First-principles data

According to r2SCAN+rVV10, BaCeAgSe3 in Cmcm has a net magnetic moment of 0.2 μB/atom. According to r2SCAN+rVV10, Hg7Cd24PdTe32 in P2 has a net magnetic moment of 0.0 μB/atom. At the HSE06+D3 level, CeB6 in Pm-3m (remark: in its own antiferromagnetic order) shows a net magnetic moment of 0.0 μB/atom. At the r2SCAN level, Ho2ScNi2 in R-3 (remark: 4f moments left out) shows a net magnetic moment of 0.0 μB/atom. At the r2SCAN+U level, Cs3CaCu2F9 in C2 shows a net magnetic moment of 0.0 μB/atom. At the HSE06 level, beta-Al2TiO5 in Cmcm shows a net magnetic moment of 0.0 μB/atom. At the rVV10 level, C14H24CoN2O15P4 in C2/c shows a net magnetic moment of 0.1 μB/atom. At the LDA (VWN) level, FeCo in R-3m (on the lattice of FePt) shows a net magnetic moment of 2.2 μB/atom. Experimentally, unstrained Fe0.5Co0.5 (Pm-3m) has a saturation moment per atom of 2.42 μB (magnetization). At the r2SCAN+U level, FeF4 in Fdd2 shows a net magnetic moment of 0.0 μB/atom. At the r2SCAN+rVV10 level, K2NpBr4Cl2 in C2/m shows a net magnetic moment of 0.0 μB/atom. According to r2SCAN, CrRh2Cu in Pmmm has a net magnetic moment of 0.0 μB/atom. At the r2SCAN level, Cu2GaS3 in Cc shows a net magnetic moment of 0.0 μB/atom. At the r2SCAN level, Ni3Ge2 in Pnma shows a net magnetic moment of 0.0 μB/atom. At the PBEsol level, HfPd2Ag2 in Cmcm shows a net magnetic moment of 0.0 μB/atom. At the r2SCAN level, Fe3Pt4Ga in P4/mmm shows a net magnetic moment of 1.4 μB/atom. According to r2SCAN+rVV10, HfInBiSe in Cm has a net magnetic moment of 0.0 μB/atom. At the r2SCAN level, Sc2SbO in Pmmn shows a net magnetic moment of 0.0 μB/atom. At the r2SCAN level, 6H-perovskite Ba3FeIr2O9 shows a net magnetic moment of 0.5 μB/atom. According to r2SCAN+rVV10, In2SiTe5 in Cmc21 has a net magnetic moment of 0.0 μB/atom. According to r2SCAN, LaFe2GeSi in I4mm has a net magnetic moment of 1.1 μB/atom. According to r2SCAN+rVV10, CsCrPuS3 in Cmcm has a net magnetic moment of 1.5 μB/atom. According to r2SCAN, Ag3MgF6 in P21/c has a net magnetic moment of 0.1 μB/atom. According to r2SCAN, Y2CoAu in P4/mmm has a net magnetic moment of 0.0 μB/atom. According to HSE06, a (11-20) slab of Fe2CoNi3 in P-3m1 (6.2 Å film) (remark: doubtful: the cells may be in different spin or electronic states, so their differences needn't come from the stated change) has a net magnetic moment of 1.8 μB/atom. At the r2SCAN level, AuMoN in P-31m shows a net magnetic moment of 0.0 μB/atom. At the r2SCAN level, TlCd3(CO3)4 in R32 shows a net magnetic moment of 0.0 μB/atom. At the r2SCAN level, Ta5S2 in I4/mmm shows a net magnetic moment of 0.0 μB/atom. According to r2SCAN, AcRhRuO6 in P312 has a net magnetic moment of 0.2 μB/atom. According to r2SCAN, Mn2IrAl in Pm (remark: the magnetic order is undecided) has a net magnetic moment of 0.0 μB/atom. According to optPBE-vdW, Co2PdNi2 in C2/m has a net magnetic moment of 1.0 μB/atom. At the r2SCAN+rVV10 level, Cs3Ce2US6 in C2/m shows a net magnetic moment of 0.4 μB/atom. At the r2SCAN level, Ba2InZrO6 in P4/mmm shows a net magnetic moment of 0.1 μB/atom.